Simulation summary

Pd6AgAl2 [Fmmm] by vdW-DF2 (remark: doubtful: it includes the strain energy of another functional's geometry) => formation energy -0.35 eV per atom
CoSO4 [Pnma] by r²SCANh => largest atomic moment 2.60 μB, magnetisation 0.00 T, lead of parallel spins over the best other order -7 meV per magnetic atom; vs lab value: ordered moment = 3.22 μB (for Co, 4.2 K, neutron diffraction)
HfSnS3 [Pnma], temperature: 300, carriers: holes, doping: 19 by r²SCAN's bands with HSE06+D3's correction to the gap (with spin-orbit coupling) => calculated band gap with spin-orbit coupling 1.40 eV
TiSiC2 [R3m], uniaxial strain ε = -0.5% along [0001] by HSE => calculated band gap 2.08 eV
Na2TlPaTe4 [P2/m] by r²SCAN+rVV10 shifted to the HSE06 gap => refractive index at long wavelengths 2.86, electronic permittivity 8.17, refractive index at 589 nm 3.45, birefringence at long wavelengths 0.434, birefringence at 589 nm 0.764, onset of direct absorption at 1 per μm 1.54 eV
L12 TiCo3 [Pm-3m], Ti-site Nb (Nb_Ti), site fraction 1/8 by GGA-PBEsol => density of states within about 0.4 eV of the Fermi level 1.334 states/eV per atom, spin polarisation near the Fermi level -9.66 %, net spin moment of the cell 3.702 μB, largest spin moment on one atom 0.212 μB
NiAs-type cobalt monoantimonide [P63/mmc], Co and Sb on each other's sites, charge: 0 by r²SCAN => energy to exchange two nearby atoms 4.80 eV
Pb2Ti3O8 [C2/m] by r²SCAN => bulk modulus 76 GPa
SrPtIn2 [Cmcm] by r²SCAN => states at Fermi level with spin-orbit coupling 0.40 per eV per atom
HgGe6SiSb2 [I-4m2] by Meep, on r²SCAN => wire-grid extinction ratio at 365 nm 52.1 dB, wire-grid transmittance at 365 nm 59 %
FeIr4Al5 [P4/mmm] by r²SCAN => states at Fermi level with spin-orbit coupling 0.15 per eV per atom, cohesive energy with spin-orbit coupling 5.68 eV/atom
Y2SnSe4 [Cmcm] by r²SCAN+rVV10 shifted to the HSE06 gap => refractive index at long wavelengths 2.87, electronic permittivity 8.23, refractive index at 589 nm 3.31, birefringence at long wavelengths 0.190, birefringence at 589 nm 0.183, onset of direct absorption at 1 per μm 2.10 eV
Co3Pd [P-6m2], on the lattice of Co3Ni by WC => magnetic moment 1.27 μB per atom
V4AgAuS8 [Cm], under 3 GPa by r²SCAN => volume 18.3 Å³ per atom
silver zinc phosphate (AgZnPO4) [P21/c] by r²SCAN with spin–orbit coupling => valence spin splitting 0.00 meV, valence spin splitting coefficient α 0.00 eV Å, conduction spin splitting 0.00 meV, conduction spin splitting coefficient α 0.00 eV Å
Gd5Si3 [P63/mcm] by PET-OMat (a learned potential that was trained on PBE), at its own relaxed structure and not DFT's => formation energy -0.67 eV per atom
beryllium selenide (BeSe) [P42/mnm], (110) surface plane, outermost layer a half-occupied layer of Be2Se2, subsurface Be by r²SCAN => tensile surface stress averaged over directions 0.5 N/m
La2UTc2 [C2/c] by r²SCAN+rVV10 => volume 24.5 Å³ per atom
CsRb2PuF6 [P21/c] by r²SCAN => magnetisation 0.25 T
Pb3ZnSTe3 [R3m] by TASK => hole mass (harmonic mean over directions) 0.475 m_e
InVF6 [Fm-3m] by PET-OMat-S (machine-learned potential) => volume 16.8 Å³ per atom
CaCoIrGe2 [I-4m2] by r²SCAN => states at Fermi level with spin-orbit coupling 0.31 per eV per atom
NaGdSe2 [R-3m] by r²SCAN+rVV10 => calculated least direct gap 2.22 eV
Nb5Mn4P4 [I4/m] by r²SCAN => elastic constant (C16) -5.2 GPa
luzonite (Cu3AsS4) by r²SCAN with spin–orbit coupling (remark: The undoped crystal's own electrons and holes change the coefficient by 10 μV/K or more up to 10²⁰ per cm³ at 300 K, up to 10²⁰ at 600 K and up to 10²¹ at 900 K, and the second set's often at heavier doping and lower temperature too. Those values hang on the overlap, and on giving electrons and holes the same relaxation time. r2SCAN can close a real gap. HSE06 gives these bands a gap of 0.72 eV) => undoped Seebeck coefficient (300 K) 19 μV/K, undoped Seebeck coefficient (600 K) 37 μV/K, undoped Seebeck coefficient (900 K) 47 μV/K
Bi5CuS8 [C2], T = 300 K by r²SCAN => cubic forces at classical thermal displacements percent of harmonic 21, four phonon percent of heat carrying phonons scattering 14, tunnelling percent of conductivity 28
(110)-oriented Tm2Ni2Sn surface [P4/mbm], outermost layer Ni, subsurface Tm2Ni2 by r²SCAN => work function 4.01 eV
Ti4Fe2AlC5 [P63/mmc] by r²SCAN => largest atomic moment 1.45 μB, magnetisation 0.00 T, size of the spin polarisation at Fermi level 0.00 %, lead of parallel spins over the best other order -126 meV per magnetic atom
fcc Au(111)/cubic TiW(111) [bcc (111)] interface by r²SCAN+rVV10 => work of separation 3.95 J/m², shortest distance across 2.59 Å, contact potential 1.98 eV
SrIrRhSe6 [P312] by HSE => lowest optical phonon at the zone centre (negative if imaginary) -41.02 cm⁻¹
BaPdS2 [Cmcm], electrons by r²SCAN with spin–orbit coupling (remark: The undoped crystal's own electrons and holes change the coefficient by 10 μV/K or more up to 10¹⁹ per cm³ at 600 K and up to 10²⁰ at 900 K, and the second set's often at heavier doping and lower temperature too. Those values hang on the gap, and on giving electrons and holes the same relaxation time. r2SCAN usually makes a gap too narrow. HSE06 gives these bands a gap of 1.19 eV) => Seebeck coefficient at 900 K (doping 1e+18 per cm³) -118 μV/K, Seebeck coefficient at 900 K (doping 1e+19 per cm³) -148 μV/K, Seebeck coefficient at 900 K (doping 1e+20 per cm³) -249 μV/K, Seebeck coefficient at 900 K (doping 1e+21 per cm³) -139 μV/K
La3Ni2Cu2Ge2Si2 [Immm] by r²SCAN => field gradient Vzz (Si) 0.43 ×10²¹ V/m², field gradient's asymmetry (Si) 0.06